PBEsol+DMFT predicts that Fe2In3 in #164 has an electronic heat capacity coefficient γ of 128.90 mJ/(mol K²).
DFT-r2SCAN predicts that KThCu2P2 in #164 has an energy above hull of 5 meV/atom, a cohesive energy of 4.38 eV/atom, a states at Fermi level of 0.36 per eV per atom, an unenhanced Sommerfeld coefficient of 5.04 mJ/(mol K²), a density of 6.06 g/cm³ and a formation energy with spin-orbit coupling of -0.818 eV/atom.
PET-MAD, by thermodynamic integration predicts that zincblende beryllium selenide (BeSe) has a melting point by a universal potential of 1827 K, a heat of fusion by a universal potential of 60.8 kJ/mol and a change of volume on melting by a universal potential of 31.6 %.
DFT-r2SCAN predicts that La4IrAg3 in P4/mmm has an energy above hull of 65 meV/atom, a cohesive energy of 4.31 eV/atom, a states at Fermi level of 0.85 per eV per atom, an unenhanced Sommerfeld coefficient of 16.00 mJ/(mol K²), a density of 8.40 g/cm³ and a formation energy with spin-orbit coupling of -0.370 eV/atom.
DFT-r2SCAN gives TiPtCu in #107 an energy above hull of 0.0 meV/atom, a cohesive energy of 5.44 eV/atom, a states at Fermi level of 0.48 per eV per atom, an unenhanced Sommerfeld coefficient of 3.42 mJ/(mol K²), a density of 11.8 g/cm³ and a formation energy with spin-orbit coupling of -0.671 eV/atom.
DFT-r2SCAN gives PrFeSi in P4/nmm an energy above hull of 70 meV/atom, a states at Fermi level of 0.68 per eV per atom, an unenhanced Sommerfeld coefficient of 4.83 mJ/(mol K²), a density of 6.20 g/cm³ and a net moment without 4f moments of 0.00 μB per formula unit.
PBEsol+DMFT predicts that CaCo3B in #221 has an electronic heat capacity coefficient γ of 75.35 mJ/(mol K²).
PBEsol+DMFT predicts that CrFeIr2 in #47 has an electronic heat capacity coefficient γ of 30.092 mJ/(mol K²).
r²SCAN+rVV10 predicts that CrGeSe4 in #12 has an energy above hull of 90 meV/atom, a cohesive energy of 3.51 eV/atom, a states at Fermi level of 0.43 per eV per atom, an unenhanced Sommerfeld coefficient of 6.12 mJ/(mol K²) and a density of 5.60 g/cm³.
DFT-r2SCAN predicts that Mn3P4 in #12 has an energy above hull of 68 meV/atom, a cohesive energy of 3.76 eV/atom, a states at Fermi level of 0.31 per eV per atom, an unenhanced Sommerfeld coefficient of 5.11 mJ/(mol K²) and a density of 5.03 g/cm³.
r²SCAN+rVV10 predicts that amorphous AlHfSiOxNy (Al:Hf:Si = 60:28:12, O:N = 70:30) (remark: a learned potential made the glass) has a vibrational entropy at 300 K of 1.82 k_B per atom and a zero-point energy of 86.5 meV/atom.
r²SCAN+U predicts that Y3CrO6 in #148 has an isochoric heat capacity (50 K) of 20 J/(mol K), an isochoric heat capacity (100 K) of 70 J/(mol K), an isochoric heat capacity (200 K) of 154 J/(mol K), an isochoric heat capacity (298 K) of 196 J/(mol K), an isochoric heat capacity (600 K) of 234 J/(mol K) and an isochoric heat capacity (1000 K) of 244 J/(mol K).
PBEsol+DMFT predicts that Hf6RuRh in #139 has an electronic heat capacity coefficient γ of 21.424 mJ/(mol K²).
DFT-r2SCAN predicts that pyrite-type osmium ditelluride (OsTe2) has an isochoric heat capacity (50 K) of 19.8 J/(mol K), an isochoric heat capacity (100 K) of 49.2 J/(mol K), an isochoric heat capacity (200 K) of 66.9 J/(mol K), an isochoric heat capacity (298 K) of 71.1 J/(mol K), an isochoric heat capacity (600 K) of 73.8 J/(mol K) and an isochoric heat capacity (1000 K) of 74.4 J/(mol K).
DFT-r2SCAN predicts that Pr2Rh3Ge5 in #72 has an energy above hull of 0.0 meV/atom, a states at Fermi level of 0.42 per eV per atom, an unenhanced Sommerfeld coefficient of 9.9 mJ/(mol K²), a density of 8.55 g/cm³ and a net moment without 4f moments of 0.00 μB per formula unit. Measurements on it find a Sommerfeld coefficient of 162 mJ/(mol K²) (roughly, enhanced by low-lying crystal-field excitations, from the heat capacity, on a polycrystal).
DFT-r2SCAN predicts that Zr4Pt in I4/m has an energy above hull of 65 meV/atom, a cohesive energy of 6.13 eV/atom, a states at Fermi level of 0.86 per eV per atom, an unenhanced Sommerfeld coefficient of 10.15 mJ/(mol K²), a density of 8.83 g/cm³ and a formation energy with spin-orbit coupling of -0.434 eV/atom.